Computed values

1. Th₃Ge₂ (P4/mbm): DFT (r2SCAN) formation energy from the elements -0.7 eV per atom
2. Cs₃KAg₂As₂ (Pm): DFT-PBEsol formation energy from the elements -0.4 eV per atom
3. Au5BO4 (P2/c): r2SCAN+rVV10 formation energy from the elements -0.6 eV per atom
4. Nb₂Si₂CGe₃ (Cmm2): DFT-PBEsol formation energy from the elements 0.2 eV per atom
5. barium pyrovanadate (C2/m): LAK (remark: doubtful: it includes the strain energy of another functional's geometry) formation energy from the elements -3.1 eV per atom
6. TcMn₂C (Pnma): DFT (r2SCAN) formation energy from the elements 0.0 eV per atom
7. Lu₄O₅ (Pbca): DFT (r2SCAN) formation energy from the elements -3.5 eV per atom
8. Os₁₁IrSi₁₂ (P1): DFT (r2SCAN) formation energy from the elements -0.4 eV per atom
9. Sc₂Nb₃Si₄ (Pnma): DFT (r2SCAN) formation energy from the elements -0.9 eV per atom
10. Sc₁₂C₅N (C2/m): DFT (r2SCAN) formation energy from the elements -0.7 eV per atom
11. Mg₄Si (P4/nmm): DFT (r2SCAN) formation energy from the elements -0.1 eV per atom
12. potassium tantalate (R3̄): MACE-MPA-0 (machine-learned potential) formation energy from the elements -2.8 eV per atom [measured: KTaO3 (perovskite, Pm-3m): formation enthalpy = -1408 kJ/mol, or -2.919 eV/atom (powder, calorimetry)]
13. YBiTiO₅ (Pnma): HSE06+D3 formation energy from the elements -2.8 eV per atom
14. NaMnSe2 (I-4m2): SCAN+rVV10 formation energy from the elements -0.8 eV per atom
15. K₃TlNp₂Se₆ (C2/m): r2SCAN+rVV10 formation energy from the elements -1.5 eV per atom
16. CuPt-ordered GaAlAs2 (R3m): hybrid DFT (HSE06) (remark: doubtful: it includes the strain energy of another functional's geometry) formation energy from the elements -0.6 eV per atom